HSEsol run on CuMg2GaSe4 (I-42m, no. 121) finished: E_form = -1.00 eV/atom
r2SCAN+rVV10 run on CuPS4 (C2/c) finished: hole effective mass at 8 degrees from the crystallographic c direction = 1.8 m0, hole eff. mass (b direction) = 2.8 m0, effective hole mass along a direction tilted 8° from the normal to the b–c plane = 9.1 m0
PET-OMat-S (machine-learned potential) run on TaVIr10 (Imm2, no. 44) finished: mean atomic volume = 14.6 Å³ per atom
r2SCAN run on PdRhGeO6 (P42nm, no. 102) finished: Pd 4d electron count per atom (filled states) = 7.8, DOS-weighted average of E − E_VBM over occupied Pd 4d states = -4.56 eV, Rh 4d electron count per atom (filled states) = 6.9, DOS-weighted average of E − E_VBM over occupied Rh 4d states = -3.60 eV, Ge 4s electron count per atom (filled states) = 0.6, DOS-weighted average of E − E_VBM over occupied Ge 4s states = -8.82 eV
r2SCAN run on Hf3ZrRu4 (Pmmm) (remark: metallic, and in good metals electrons carry most of the heat) finished: B/G = 1.98, longitudinal acoustic velocity = 5.21 km s⁻¹, shear wave velocity = 2.86 km s⁻¹, average sound velocity = 3.19 km s⁻¹, Debye temperature θD = 369 K, minimal lattice thermal conductivity (k_min) = 0.92 W m⁻¹ K⁻¹
r2SCAN run on CoRuGaAl (F-43m) finished: unscreened free-carrier plasma energy ħω_p = 5.03 eV, lowest plasmon excitation energy = 20.11 eV, plasmonic FOM (−Re ε/Im ε) at 633 nm = 0.07, solar absorptance αs (opaque) = 45 %, visible transmittance T_vis at a film thickness of 10 nm = 29 %, mean interband ε″ (800–2500 nm) = 23
r2SCAN+rVV10 with HSE06 band edges run on MoxW1−xSe2 (x = 0.5)/WSeS van der Waals heterostructure finished: conduction band offset of the top layer with respect to the bottom layer = 0.306 eV
r2SCAN run on La2W3O12 (C2/c, no. 15) finished: frequency of the most intense Raman mode = 939 1/cm, strongest Raman peak area as % of total spectral area = 18, differential Raman cross section per unit volume of the strongest line = 190 ×10⁻⁹ per cm per sr, total Raman scattering efficiency S = 1100 ×10⁻⁹ per cm per sr, orientationally averaged clamped-ion permittivity = 3.74
r2SCAN+rVV10 run on zinc-blende BeTe(110) covered by hexagonal NbAu2(11-20) finished: shortest interatomic distance across the interface = 2.33 Å, dipole potential step across the interface = 0.725 eV
r2SCAN + SOC run on BiGeF7 (P21, no. 4), hole-type charge carriers finished: Seebeck coefficient at 600 K and a carrier concentration of 1e+18 cm⁻³ = 646 μV K⁻¹, Seebeck coefficient at 600 K and a carrier concentration of 1e+19 cm⁻³ = 448 μV K⁻¹, Seebeck coefficient at 600 K and a carrier concentration of 1e+20 cm⁻³ = 254 μV K⁻¹, Seebeck coefficient at 600 K and a carrier concentration of 1e+21 cm⁻³ = 95 μV K⁻¹
r2SCAN+rVV10 with HSE06 band edges run on orthorhombic Pb2OClF(001) on an antifluorite Li2O(111) substrate finished: valence band offset of the film with respect to the substrate = -1.62 eV, conduction band offset of the film with respect to the substrate = -4.95 eV
r2SCAN + SOC run on Ba2ZnTeO6 (R-3m, no. 166), conduction-band electrons finished: Seebeck coefficient at 900 K and a carrier concentration of 1e+18 cm⁻³ = -528 μV K⁻¹, Seebeck coefficient at 900 K and a carrier concentration of 1e+19 cm⁻³ = -332 μV K⁻¹, Seebeck coefficient at 900 K and a carrier concentration of 1e+20 cm⁻³ = -154 μV K⁻¹
r2SCAN+rVV10 run on C26H24N6O4 (P-1, no. 2) finished: electron effective mass at 15° from [1−10] = 5.2 m0, electron effective mass at 9° from [110] = 26 m0
WC run on Ga2AlBP4 (P3m1, no. 156), ε_biax = +3% in the (10-10) plane finished: computed bandgap energy = 0.40 eV
HSE06 run on LaY2TaO7 (Cmcm), (110) surface, ending in half a plane of O over 3 O, from the bulk band edges finished: surface IP = 7.91 eV
PBEsol+DMFT run on Ru8GeSi7 (P4/mmm, no. 123) finished: maximum long-time d-shell magnetic moment in the paramagnetic phase = 0.045 μB, largest instantaneous d-shell moment m_inst = 1.408 μB
HSE06 run on Mg6HgSe3Te4 (R3m) finished: mean atomic volume = 30.8 Å³ per atom
TPSS run on Ti2SiCrC4 (P3m1, no. 156) (remark: doubtful: the run may have ended in a false, metastable or unconverged electronic or spin state) finished: magnetic moment per atom = 0.00 μB per atom
r2SCAN run on ScRuRhIn (F-43m, no. 216) finished: In 5s electron count per atom (filled states) = 1.1, mean energy of the filled indium 5s states measured from the Fermi level = -6.16 eV, In 5p electron count per atom (filled states) = 2.1, mean energy of the filled indium 5p states measured from the Fermi level = -2.91 eV
r2SCAN run on LuY15O24 (C2, no. 5) finished: single-crystal elastic constant C46 = -0.1 GPa
r2SCAN with HSE06 band edges run on ilmenite-type CaSnO3, Li(Ca) finished: E_ZPL (electron capture, initial charge 0) = 3.51 eV, Franck–Condon shift for electron capture at charge 0 = 1.10 eV, mean phonon energy of the q → q − 1 electron-capture transition with q = 0 = 51 meV, lower bound on the Huang–Rhys factor S for electron capture in charge state 0 = 21.8, classical nonradiative multiphonon (NMP) barrier for electron capture in charge state 0 = 1.32 eV, Eem (radiative e⁻ capture, initial charge 0) = 2.41 eV
r2SCAN+U run on KTl2UCl6 (C2/m, no. 12) finished: computed minimum direct band gap = 1.49 eV, computed electronic band gap Eg with SOC included = 0.96 eV
r2SCAN+U+rVV10 run on RbNaMnCl6 (P312, no. 149) finished: average electron effective mass = 9.70 m0
r2SCAN+rVV10 run on CmOAt (P4/nmm, no. 129) finished: computed monolayer energy gap = 2.97 eV, computed lowest single-layer direct bandgap = 3.07 eV, computed monolayer band gap with spin-orbit coupling = 2.37 eV
r2SCAN+U run on Fe2WO6 (Pbcn), at 300 K finished: cubic anharmonicity of the forces at classical thermal amplitudes as a percentage of the harmonic term = 15, percent of heat-carrying phonon scattering due to four-phonon processes = 6, Wigner coherence term as a percentage of total κL = 13
r2SCAN+rVV10 with HSE06 band edges run on InAsS3 (Pnma), Ge on As's site, in the growth that favours it most (remark: further charges may be stable) finished: defect formation energy with EF halfway between the VBM and CBM = 0.84 eV
r2SCAN run on Ba6ThO8 (Fm-3m, no. 225) finished: ρ = 5.92 g/cm³, energy relative to the most stable decomposition products = 32 meV atom⁻¹, cohesive energy = 5.74 eV/atom
r2SCAN + SOC run on Pd14PtAg (Amm2, no. 38) finished: μ_orb of Pt (spins ∥ c) = 0.187 μB
r2SCAN run on SrSO4 (I41/a, no. 88) finished: principal component of the electric field gradient at the strontium site = -1.02 ×10²¹ V/m², asymmetry parameter of the electric field gradient at Sr = 0.00, unsigned quadrupole coupling constant (QCC) of Sr = 7.54 MHz, highest nuclear quadrupole resonance frequency of strontium = 1.26 MHz, principal component of the electric field gradient at the sulfur site = 0.148 ×10²¹ V/m², asymmetry parameter of the electric field gradient at S = 0.00 [experimental value: SrSO4 (Pnma): field gradient asymmetry 0.7 (for Sr, by solid-state NMR, on a powder), quadrupole coupling 28.3 MHz (for Sr, for ⁸⁷Sr, by solid-state NMR, on a powder), field gradient asymmetry 0.84 (for S, give or take 0.1, by solid-state NMR)]
HSE06 run on L12 TiPt3 (Pm-3m, no. 221), +2% uniaxial strain parallel to [111] finished: lowest zone-centre optic mode frequency (negative when imaginary) = 88.46 1/cm
LDA run on NiAs-type IrSn (P63/mmc) finished: lowest zone-centre optic mode frequency (negative when imaginary) = 106.4 1/cm
r2SCAN run on Nb2VRu9 (P4/mmm, no. 123) finished: ε2 at 0.5 eV excluding the intraband (Drude) term = 134, ε2 at 0.75 eV excluding the intraband (Drude) term = 68, ε2 at 1 eV excluding the intraband (Drude) term = 55, ε2 at 1.25 eV excluding the intraband (Drude) term = 40, ε2 at 1.5 eV excluding the intraband (Drude) term = 36, ε2 at 2 eV excluding the intraband (Drude) term = 35